Experiments find that EuIn2As2 (hexagonal, P63/mmc, 10 atoms per cell) has a volume of the conventional unit cell of 274 Å³. Experiments find that Na2NpO4 (Pbam, Z = 2, 295 K) has a volume of the conventional unit cell of 193 Å³. Experiments find that CaCO3 (aragonite, Pnma, 20 atoms per cell, single crystal, 300 K, Pmcn setting, single-crystal XRD) has a volume of the conventional unit cell of 227 Å³. Experiment gives YCu3Co4O12 (cubic AA'3B4O12-type perovskite, Im-3, 40 atoms per cell) a volume of the conventional unit cell of 361 Å³.